Computed values

Li2CeSbS4 (No. 74)
functional: r2SCAN
average volume per atom: 21.8 Å3/atom

C9H13NO2S (P21)
functional: r²SCAN+rVV10
average volume per atom: 8.9 Å3/atom

SrNiCuSi (No. 186)
functional: PET-OMat-S (machine-learned potential)
average volume per atom: 19.2 Å3/atom

Li2SnSe3 (No. 44)
functional: PBEsol
average volume per atom: 25.1 Å3/atom
experiment: Li2SnSe3 (Cc): volume = 25.08 Å³/atom (173 K, diffraction)

W2TiS5Te (Cm)
functional: HSE06+D3
average volume per atom: 19.8 Å3/atom

C14H18N2O5 (No. 2)
functional: r²SCAN+rVV10
average volume per atom: 8.4 Å3/atom

NH4SbF6 (No. 15)
functional: r²SCAN+rVV10
average volume per atom: 10.2 Å3/atom

NbWMo (No. 12)
functional: r2SCAN
average volume per atom: 16.4 Å3/atom

CaLa2Cu2Zn2Si4 (No. 71)
functional: r2SCAN
average volume per atom: 19.7 Å3/atom

Hf6C5 (No. 12)
functional: r2SCAN
average volume per atom: 13.7 Å3/atom

Ba5Sr2Ag (No. 55)
functional: r2SCAN
average volume per atom: 55.9 Å3/atom

Zr2RuGe2 (No. 127), ε_[110] = +1%, uniaxial
functional: MACE-MPA-0 (machine-learned potential)
remark: doubtful: it relaxed to a cell whose proportions differ from the given one's by over 8%
average volume per atom: 17.6 Å3/atom

Rb4ThPu3Se8 (No. 166)
functional: r²SCAN+rVV10
average volume per atom: 32.2 Å3/atom

YCu5S4 (No. 33)
functional: r²SCAN+rVV10
average volume per atom: 16.6 Å3/atom

Ir3RhCu (No. 8)
functional: LDA
average volume per atom: 13.2 Å3/atom

Sr3Au4P2 (No. 12)
functional: r2SCAN
average volume per atom: 23.9 Å3/atom

C2H2N4O12 (No. 14)
functional: rVV10
average volume per atom: 11.3 Å3/atom
experiment: volume = 11.43 Å³/atom (173 K, diffraction)

Ca3Pd5In6 (No. 59)
functional: r2SCAN
average volume per atom: 21.5 Å3/atom

ordered Ge0.375Si0.625 (No. 160), ε_[0001] = +1.6%, uniaxial
functional: optPBE-vdW
average volume per atom: 22.0 Å3/atom

Ta2MnPd9 (I4/mmm), +1.2% uniaxial strain along [100]
functional: MACE-MPA-0 (machine-learned potential)
remark: not the ground state
average volume per atom: 15.6 Å3/atom

Rb6As2TeSe3S4 (No. 11)
functional: HSE06
average volume per atom: 36.6 Å3/atom

YPd6Sb (P4/mmm)
functional: PBEsol
average volume per atom: 16.2 Å3/atom

TlPdPuSe3 (No. 63)
functional: r²SCAN+rVV10
average volume per atom: 24.9 Å3/atom

Ba2IrZnO6 (No. 225), at 3 gigapascals
functional: r2SCAN
remark: not the ground state
average volume per atom: 13.0 Å3/atom